DFT results

At the DFT (PBEsol) level, HfZr2Ru3 [P4/mmm] (-1.5% uniaxial strain along [001]) shows a cell volume per atom of 17 Å3/atom.
According to r2SCAN meta-GGA, Sc8Ti [I4/mmm] has a site-projected magnetic moment of Ti of -1.55 μ_B.
At the r2SCAN+rVV10 level, P6222 TaGe2(0001) on R-3c TeO3(0001) shows a minimum interfacial distance of 1.81 Å and an interface dipole of -3.39 eV.
According to r2SCAN shifted to the HSE06 gap, Lu2TiO5 [C2/c] has a static refractive index n(0) of 2.08, a high-frequency dielectric constant of 4.32, an index of refraction at 589 nm of 2.13, a static electronic birefringence of 0.081, an optical birefringence at 589 nm of 0.087 and an Abbe number V_d of 30.
At the r2SCAN meta-GGA level, RuP2O7 [P-1] (temp. 600 K) shows a frequency at which the normalised accumulated lattice thermal conductivity for 100 nm crystallites reaches 50% of 77 cm^-1 and a frequency at which the normalised accumulated lattice thermal conductivity for 100 nm crystallites reaches 90% of 254 cm^-1.
At the r2SCAN meta-GGA level, SrZnSbF [P4/nmm] shows a calculated minimum direct band gap of 0.17 eV.
According to r2SCAN+U, RbBiCu2F8 [I422] has a magnetic moment of 0.0 μ_B/atom.
In experiments on ZnTe (F-43m), the surface energy is 0.56 J/m² ((110) face, fracture energy, fracture experiments). According to r2SCAN+rVV10, wurtzite ZnTe (10-10) [P63mc] (terminated by ZnTe over ZnTe) has a surface energy γ of 0.4 J m⁻².
According to r2SCAN meta-GGA, the (100) surface of BaMnPF [P4/nmm] (7.9 Å film) has a near-Fermi-level density of states (DOS, window half-width ≈ 0.2 eV) of 0.308 states/eV per atom, a DOS spin polarization near E_F of -2.47 % and a maximum atom-resolved spin moment of 3.638 μ_B.
According to r2SCAN meta-GGA, Pd3In2S2 [R-3m] has a bulk modulus B of 78 GPa.
According to r2SCAN meta-GGA, Cs2RbAlH6 [Fm-3m] has a calculated minimum direct band gap of 3.72 eV.
According to r2SCAN with HSE06 band edges, a Cd3Al gate on a-Al2O3 (remark: a learned potential made the glass; doubtful) has a p-SBH of 4.621 eV.
At the r2SCAN+rVV10 level, Zn2SnSb2 (100) [C2/m] shows a surface energy γ of 0.6 J m⁻².
At the r2SCAN meta-GGA level, La2Co2Ga [Immm] shows a DOS at E_F of 0.73 per eV per atom.
At the r2SCAN+rVV10 level, La3RuBr3 [I4132] shows a Drude plasma energy ħΩ_p of 1.27 eV, a Fermi velocity v_F (rms) of 1.82 ×10⁵ m/s and a product of electrical resistivity ρ and carrier mean free path λ of 58.1 ×10⁻¹⁶ Ω m².
According to optPBE-vdW, MgScPtZn [F-43m] has a lowest q = 0 optical phonon frequency ν_opt (minus sign if imaginary) of 88.38 cm^-1.
At the r2SCAN+rVV10 level, GeTeSe [C2/m] shows an imaginary part of the interband dielectric function at 0.5 eV of 2.4, an imaginary part of the interband dielectric function at 0.75 eV of 1.6, an imaginary part of the interband dielectric function at 1 eV of 3.3, an imaginary part of the interband dielectric function at 1.25 eV of 2.5, an imaginary part of the interband dielectric function at 1.5 eV of 2.5 and an imaginary part of the interband dielectric function at 2 eV of 6.5.
According to r2SCAN meta-GGA, LaCoSb2 [I4/mmm] has an avg. Bader charge (La) of 1.52 e, an avg. Bader charge (Co) of -0.20 e and an avg. Bader charge (Sb) of -0.66 e.
According to PET-OMat-S (machine-learned potential), Hf3ZrSn2 [P-4m2] (-1.5% equibiaxial strain in (001), other strain components zero) (remark: without LO-TO splitting) has a highest phonon wavenumber at q = 0 (without LO–TO splitting) of 223 cm^-1.
At the r2SCAN meta-GGA level, Mg3Pt7 [C2/m] shows a L* (CIELAB colour) of 82, an a* value of 1, a CIE b* of 1 and a CIE 1976 a,b chroma of 1.
At the r2SCAN+rVV10 level, AlInAs2 (112) (P-4m2) [zincblende (110)] covered by BeTe (110) (F-43m) (remark: not checked against measurements) shows a valence band offset (BeTe relative to AlInAs2) of -0.13 eV and a conduction band offset (BeTe relative to AlInAs2) of 0.78 eV.
At the r2SCAN meta-GGA level, the (10-10) surface of Zr2V3Ir [P63/mmc] (4.4 Å film) shows a surface energy γ of 2.4 J m⁻².
According to r2SCAN+rVV10, Co3PdNi2 [P-6m2] has a near-Fermi-level density of states (DOS, window half-width ≈ 0.2 eV) of 0.945 states/eV per atom, a DOS spin polarization near E_F of -70.74 % and a maximum atom-resolved spin moment of 2.046 μ_B.
According to r2SCAN+rVV10, SrRhPdBi2 (001) [P21/m] (terminated by Sr over Bi and, on the other side, terminated by Pd over 2 Bi) has an averaged surface energy E_surf of 0.98 J m⁻² and an average of the principal surface stresses (mean of both faces, tension positive) of -0.2 N/m.
At the r2SCAN+rVV10 level, ZrNi2Si2 (100) [P4/nmm] (5.7 Å thick layer) (remark: doubtful: it includes the strain energy of another functional's geometry) shows a surface energy γ of 2.3 J m⁻².
When V3Sn (P63/mmc) is measured, the volume is 15.99 Å³/atom (diffraction). According to HSE06 hybrid DFT, D019 V3Sn has a cell volume per atom of 15 Å3/atom.
According to r2SCAN meta-GGA, the C_Cr–Cr_C double antisite in cementite-type Cr3C (charge: 0) (remark: ends as another defect, in which an exchanged atom lies far from the site that it was given) has an energy cost of swapping two nearby atoms of 4.64 eV.
At the r2SCAN meta-GGA level, Pd5AgP [P4/mmm] shows a SC transition temperature (mu star = 0.10) of 0.00 K and a SC transition temperature (mu star = 0.16) of 0.00 K.
At the HSE06 hybrid DFT level, Na4Al3Si3O12(OH) [R3c] shows a calculated minimum direct band gap of 5.99 eV.
At the MACE-MPA-0+D3(BJ) (machine-learned potential) level, TeF6 [Im-3m] (at 6 gigapascals) shows a cell volume per atom of 15 Å3/atom.
At the r2SCAN meta-GGA level, the (10-1) surface of ErNiO3 [Pnma] shows a surface energy γ of 1.7 J m⁻².
At the r2SCAN meta-GGA level, Sc6S5 [C2/m] shows a TCR at 300 K of 0.38 % per K, a specific electrical resistance at 77 K of 7.6 μΩ cm, a 8 nm wire resistivity at 300 K along the best of three axes of 94 μΩ cm, a current-weighted MFP at 300 K of 5.0 nm, a Drude relaxation time at 300 K of 13 fs and a carrier thermal conductivity at 300 K according to the Wiedemann–Franz law of 11 W/(m·K).